Calculated properties

We ran r2SCAN-L on h-TiAl2 (at 1.5 GPa) and found that its computed energy gap is 0.00 eV.

We ran PBEsol+D3(BJ) on ZnIn2SnSb4 (space group I-42m, No. 121) and found that its computed energy gap is 0.00 eV.

When SrRu2O6 (space group P63/mcm) is calculated with N12, the computed energy gap is 0.00 eV. In the lab, SrRu2O6 (P-31m) shows a band gap of 0.4 eV (single crystal, 10 K, Ru L3 RIXS).

We ran HSE06 on NbIrPb (space group F-43m) and found that its computed energy gap is 1.39 eV.

We ran HSE12s on AuCu (space group Pm-3m) and found that its computed energy gap is 0.00 eV.

When the (010) surface of MgAg2SiSSe3 (space group Cm) (8.1 Å film) is calculated with HSE06, the computed energy gap is 2.43 eV.

We ran B3LYP on wurtz-stannite AgCd2GaS4 (on the r2SCAN structure) and found that its computed energy gap is 2.47 eV. In experiments on it, the band gap is 2.28 eV (single crystal, 297 K, optical absorption edge).

We ran HSE06+D3(BJ) on AgSe2O5 (space group C2/c) (-3% biaxial strain in the (001) plane) and found that its computed energy gap is 0.00 eV.

When HfSn (space group P213, No. 198) is calculated with HSE06, the computed energy gap is 0.00 eV.

We ran HSE06 on Hf4SnC3 (space group P63/mmc, No. 194) and found that its computed energy gap is 0.00 eV.

When monoclinic NiP2 (space group C2/c, No. 15) is calculated with HSE06, the computed energy gap is 1.21 eV. Experiment gives it an optical gap of 0.73 eV (298 K).

We ran B1WC on N (space group P21, No. 4) (at 3 GPa) and found that its computed energy gap is 8.22 eV. Experimentally, N2 (Pa-3) has an optical gap of 8.5 eV (film, 6 K, VUV absorption).